Simulation summary

alpha-tungsten monocarbide ([0001] axis strained uniaxially by +1.6%) was studied in DFT-PBEsol, where its lowest zone-center optical phonon frequency (negative if imaginary) equals 558.1 cm⁻¹.
2H-WSe2 (P63/mmc) (+4.5% biaxial strain in the (0001) plane) was studied in rVV10, where its lowest zone-center optical phonon frequency (negative if imaginary) equals 19.69 cm⁻¹, its κ_l,avg (300 K) equals 23.73 W/m-K, its phonon thermal conductivity κ_ph in the plane normal to c at room temperature equals 34.28 W/m-K, its κ_L,c(300 K) equals 2.634 W/m-K and its lattice thermal conductivity (κ_xx + κ_yy + κ_zz)/3 at room temperature with one isotope per element equals 24.94 W/m-K. In the lab, unstrained WSe2 (P63/mmc) shows a thermal conductivity of 40 W/(m K) (in the basal plane, 295 K, time-domain thermoreflectance) and a thermal conductivity of 2.45 W/(m K) (along c, 295 K, time-domain thermoreflectance).
Within MACE-MPA-0 (machine-learned potential), Ga2InBAs4 (Pm, no. 6) is found to have a lowest zone-center optical phonon frequency (negative if imaginary) of 52.44 cm⁻¹.
Y2CoAl3 intermetallic (Cm, no. 8) was studied in PET-OMat-S (machine-learned potential), where its lowest zone-center optical phonon frequency (negative if imaginary) equals 81.47 cm⁻¹.
ZrTiCu intermetallic (P4/mmm, no. 123) was studied in EAM (force field) (remark: doubtful: it relaxed to a cell whose proportions differ from the given one's by over 8%), where its lowest zone-center optical phonon frequency (negative if imaginary) equals 102.5 cm⁻¹.
the magnesium zinc sulfide MgZnS2 (Pna21, no. 33) was studied in DFT-r2SCAN, where its lowest zone-center optical phonon frequency (negative if imaginary) equals 75.49 cm⁻¹, its one-third of the trace of the high-frequency dielectric tensor equals 4.486 and its static refractive index n(0) averaged over directions equals 2.118.
the gallium indium arsenide Ga4InAs5 (I-4m2, no. 119) was studied in DFT-HSE06, where its lowest zone-center optical phonon frequency (negative if imaginary) equals 53.40 cm⁻¹.
Within DFT (LDA), the cesium lithium manganese hydride Cs2LiMnH6 (P-3m1, no. 164) is found to have a lowest zone-center optical phonon frequency (negative if imaginary) of 47.27 cm⁻¹.
Within DFT-PBEsol, SrZnO2 (strontium zincate) (Pnma, no. 62) is found to have a lowest zone-center optical phonon frequency (negative if imaginary) of 42.15 cm⁻¹, a one-third of the trace of the high-frequency dielectric tensor of 4.317 and a static refractive index n(0) averaged over directions of 2.078.
Within DFT-PBEsol, the silver zinc gallium selenide AgZn2GaSe4 (I-42m, no. 121) ([110] axis strained uniaxially by -1.2%) is found to have a lowest zone-center optical phonon frequency (negative if imaginary) of 44.44 cm⁻¹.
LaAuGa6 intermetallic (P4/mmm, no. 123) (+2% (100) biaxial strain, out-of-plane dimension fixed) was studied in DFT-PBEsol, where its lowest zone-center optical phonon frequency (negative if imaginary) equals 45.95 cm⁻¹.
Within DFT-HSE06, PdPt2Bi2 intermetallic (R-3m, no. 166) (ε_biax = -2% in the (0001) plane) is found to have a lowest zone-center optical phonon frequency (negative if imaginary) of 80.74 cm⁻¹.
Within DFT-r2SCAN, GeC (germanium carbide) (R3m, no. 160) is found to have a lowest zone-center optical phonon frequency (negative if imaginary) of 80.78 cm⁻¹, a one-third of the trace of the high-frequency dielectric tensor of 7.585, a static refractive index n(0) averaged over directions of 2.754 and an optical anisotropy Δn (n_e − n_o) of 0.026.
Cd4Hg2SeTe5 (P3m1, no. 156) was studied in DFT-PBEsol, where its lowest zone-center optical phonon frequency (negative if imaginary) equals 15.80 cm⁻¹.
Within DFT-PBEsol, TaMnCoAl intermetallic (F-43m, no. 216) (external pressure of 4.5 GPa) is found to have a lowest zone-center optical phonon frequency (negative if imaginary) of 212.6 cm⁻¹, a κ_l,avg (300 K) of 25.03 W/m-K and a lattice thermal conductivity (κ_xx + κ_yy + κ_zz)/3 at room temperature with one isotope per element of 25.03 W/m-K.
Within DFT-PBEsol, ScPd2Ga2 intermetallic (P-3m1, no. 164) is found to have a lowest zone-center optical phonon frequency (negative if imaginary) of 104.6 cm⁻¹, a phonon-limited basal-plane resistivity at room temperature of 20.72 μΩ-cm, a phonon-limited electrical resistivity ρ_c at room temperature of 8.396 μΩ-cm, an electron-phonon coupling constant λ of 0.311 and an electron mean free path at room temperature of 11.38 nm.